First-principles data

AlB2-type magnesium diboride (#191) by PBEsol => elastic stiffness c13 43.04 GPa, elastic stiffness c33 258.0 GPa, Drude plasma energy ħω_p averaged over directions 7.131 eV, Drude plasma frequency for light polarized in the basal plane 7.244 eV, Drude plasma energy ħω_p along the c axis 6.902 eV, orientation-averaged ρλ product 8.940 10⁻¹⁶ Ω m²; vs expt.: plasma energy = 6.3 eV (in the basal plane, 295 K, ellipsometry and reflectivity), plasma energy = 6.3 eV (roughly, along c, from the spectral weight below 1.7 eV, at room temperature, by ellipsometry and reflectivity, on a single crystal)
CoAl3 (P4/mmm) by LDA => elastic stiffness c13 67.24 GPa, elastic stiffness c33 161.2 GPa, elastic stiffness c44 4.08 GPa, Poisson's ratio (Hill) 0.390
TiAgAl2 (#123) by PBEsol => elastic stiffness c13 104.6 GPa, elastic stiffness c33 137.0 GPa, elastic stiffness c44 78.26 GPa, Drude plasma energy ħω_p averaged over directions 4.260 eV, Drude plasma frequency for light polarized in the basal plane 4.153 eV, Drude plasma energy ħω_p along the c axis 4.467 eV
NiAs-type nickel(II) telluride (#194) by r2SCAN => elastic stiffness c13 71.41 GPa, elastic stiffness c33 152.5 GPa, elastic stiffness c44 27.02 GPa, Drude plasma energy ħω_p averaged over directions 5.784 eV, Drude plasma frequency for light polarized in the basal plane 5.312 eV, Drude plasma energy ħω_p along the c axis 6.627 eV
Ru2RhPt (#139) by r2SCAN => elastic stiffness c13 217.7 GPa, elastic stiffness c33 480.3 GPa, elastic stiffness c44 225.6 GPa, Drude plasma energy ħω_p averaged over directions 8.932 eV, Drude plasma frequency for light polarized in the basal plane 8.895 eV, Drude plasma energy ħω_p along the c axis 9.006 eV
cristobalite-type aluminum phosphate (#82) by r2SCAN => elastic stiffness c13 14.69 GPa, elastic stiffness c33 66.60 GPa, elastic stiffness c44 17.08 GPa, Poisson's ratio (Hill) 0.104, polycrystalline longitudinal sound velocity 4.859 km s⁻¹, transverse acoustic velocity vT in polycrystalline form 3.229 km s⁻¹; vs expt.: AlPO4 (α-quartz type, P3121): Poisson's ratio = 0.09 (298 K, Hill average from single-crystal constants, ultrasonic pulse), longitudinal speed of sound = 5.29 km/s (298 K, Hill average from single-crystal constants, ultrasonic pulse), transverse speed of sound = 3.55 km/s (298 K, Hill average from single-crystal constants, ultrasonic pulse)
NbMoCSi (#156) by PBEsol => elastic stiffness c13 176.5 GPa, elastic stiffness c33 431.8 GPa, elastic stiffness c44 163.8 GPa, Drude plasma energy ħω_p averaged over directions 3.656 eV, Drude plasma frequency for light polarized in the basal plane 3.588 eV, Drude plasma energy ħω_p along the c axis 3.790 eV
tungsten phosphide (#187) by PBEsol => elastic stiffness c13 188.8 GPa, elastic stiffness c33 545.1 GPa, elastic stiffness c44 190.1 GPa, Poisson's ratio (Hill) 0.257, polycrystalline longitudinal sound velocity 6.068 km s⁻¹, transverse acoustic velocity vT in polycrystalline form 3.470 km s⁻¹
RuCuNb2 (#123) by PBEsol => elastic stiffness c13 189.0 GPa, elastic stiffness c33 242.2 GPa, elastic stiffness c44 75.85 GPa, Drude plasma energy ħω_p averaged over directions 5.003 eV, Drude plasma frequency for light polarized in the basal plane 5.533 eV, Drude plasma energy ħω_p along the c axis 3.721 eV
Al3P2As (#156) by PBEsol => elastic stiffness c13 43.72 GPa, elastic stiffness c33 157.6 GPa, elastic stiffness c44 38.35 GPa, Poisson's ratio (Hill) 0.274, theoretical Vickers hardness (Hv, empirical model) 6.577 GPa, polycrystalline longitudinal sound velocity 7.020 km s⁻¹
w-boron nitride, at 7.5 GPa by PBEsol => elastic stiffness c13 73.92 GPa, elastic stiffness c33 1107 GPa, elastic stiffness c44 341.1 GPa, Poisson's ratio (Hill) 0.133, polycrystalline longitudinal sound velocity 16.30 km s⁻¹, transverse acoustic velocity vT in polycrystalline form 10.61 km s⁻¹; vs expt.: BN (cubic, F-43m) at ambient pressure: Poisson's ratio = 0.15; BN (wurtzite, P63mc) at ambient pressure: longitudinal speed of sound = 16000 m/s (orientational average, inelastic X-ray scattering), transverse speed of sound = 11450 m/s, or 11.45 km/s (orientational average, inelastic X-ray scattering)
ordered InP0.5As0.5 (#166) by r2SCAN => elastic stiffness c13 58.46 GPa, elastic stiffness c33 115.7 GPa, elastic stiffness c44 45.68 GPa, Poisson's ratio (Hill) 0.300, polycrystalline longitudinal sound velocity 4.443 km s⁻¹, transverse acoustic velocity vT in polycrystalline form 2.374 km s⁻¹
WMoC (#160) by r2SCAN => elastic stiffness c13 226.0 GPa, elastic stiffness c33 544.8 GPa, elastic stiffness c44 109.9 GPa, Drude plasma energy ħω_p averaged over directions 6.266 eV, Drude plasma frequency for light polarized in the basal plane 6.679 eV, Drude plasma energy ħω_p along the c axis 5.347 eV
L10 AuCu, at 6 GPa by PBEsol => elastic stiffness c13 193.6 GPa, elastic stiffness c33 211.1 GPa, elastic stiffness c44 88.77 GPa, Poisson's ratio (Hill) 0.400, polycrystalline longitudinal sound velocity 4.073 km s⁻¹, transverse acoustic velocity vT in polycrystalline form 1.663 km s⁻¹
TaRuAl2 (#119) by PBEsol => elastic stiffness c13 161.0 GPa, elastic stiffness c33 241.2 GPa, elastic stiffness c44 73.28 GPa, Drude plasma energy ħω_p averaged over directions 4.196 eV, Drude plasma frequency for light polarized in the basal plane 2.881 eV, Drude plasma energy ħω_p along the c axis 6.018 eV
ZnSiN2 (P3m1), +2% biaxial strain in the (0001) plane by PBEsol => elastic stiffness c13 81.67 GPa, elastic stiffness c33 368.6 GPa, elastic stiffness c44 73.97 GPa, energy relative to the unstrained structure 9.352 meV/atom, average in-plane stress (tensile positive) 7.559 GPa, Poisson's ratio (Hill) 0.268